- CuNb3O8 [P1]: PBEsol bulk modulus B0 167 GPa
- Cs3Na2CuAs2 [P6_3/mmc]: r2SCAN+rVV10 average volume per atom 34.0 Å3/atom
- Sn3TeSe3 [P2_1/m]: r2SCAN+rVV10 modulus of elasticity in shear 13.8 GPa, Young's modulus E 36.2 GPa, Poisson ratio 0.31, calculated density 5.80 g cm⁻³, modulus of hydrostatic compression 29.6 GPa, universal elastic anisotropy (AU) 1.4
- LiCrAmF6 [P2_1/c]: r2SCAN+U heat of formation -3.37 eV atom⁻¹
- Sc5NbRu6 [Immm]: r2SCAN modulus of elasticity in shear 74.4 GPa, Young's modulus E 195 GPa, Poisson ratio 0.31, calculated density 7.92 g cm⁻³, modulus of hydrostatic compression 168 GPa, universal elastic anisotropy (AU) 0.40
- La(BH4)3 [Fm-3c]: r2SCAN heat of formation -0.34 eV atom⁻¹
- K2Cd(SeO3)2 [R-3m]: HSE06 calculated bandgap 5.47 eV [expt.: band gap 4.77 eV (powder, UV-vis diffuse reflectance)]
- La8PtSn2 [C2/m]: r2SCAN CIE L* 79, CIELAB a* (+ red, − green) 1, b* coordinate in CIELAB colour space 3, chroma (C*ab) 3
- Na2Te4O9 [P-1]: r2SCAN average QTAIM charge of Na 0.89 e, average QTAIM charge of Te 2.38 e, average QTAIM charge of O -1.25 e
- GdCuO2 [P63/mmc], -3% biaxial strain in the (0001) plane: PBEsol+SOC largest single-site spin moment (m_max) 6.715 Bohr magnetons, largest magnitude of the atomic orbital moment μL 0.023 Bohr magnetons
- L21 Mn2VSi: r2SCAN unscreened plasma frequency 3.18 eV, r.m.s. Fermi speed 3.14 ×10⁵ m/s, λ × ρ0 15.7 ×10⁻¹⁶ Ω m², transport spin polarisation -100 %
- NaAuI6 [P-1]: r2SCAN+rVV10 effective hole mass 21° away from the [111] direction 0.74 m₀, effective hole mass 9° away from the [01−1] direction 0.93 m₀, effective hole mass along a direction 29° from the a axis 3.8 m₀
- SrZnCo(PO4)2 [P-1]: r2SCAN+U shifted to the HSE06 gap long-wavelength index of refraction 1.70, high-frequency dielectric constant 2.90, refractive index n (λ = 589 nm) 1.72, long-wavelength refractive-index anisotropy 0.033, optical birefringence at 589 nm 0.035, Abbe number 64
- RbHgCdF6 [F-43m]: r2SCAN current spin polarization P (majority minus minority) -19 %, minimum plasma energy ħω_p over all directions 2.70 eV, largest principal plasma frequency 2.70 eV, resistivity–MFP product 28.4 10⁻¹⁶ Ω m², resistivity–mean free path product along the most favorable axis 28.4 10⁻¹⁶ Ω m², resistivity × electron MFP, worst axis 28.4 10⁻¹⁶ Ω m²
- SrMg3SiN4 [I4_1/a], Eu_{Sr}: r2SCAN with HSE06 band edges donor level (+/0) above Ev 1.47 eV, donor level (+/0) below Ec 2.29 eV, acceptor level (0/−) above Ev 3.75 eV, acceptor level (0/−) below Ec 0.01 eV
- Sc6Pt5Sn [P2/m]: r2SCAN electric field gradient Vzz at Sn -4.03 ×10²¹ V/m², tin electric field gradient (EFG) asymmetry parameter 0.79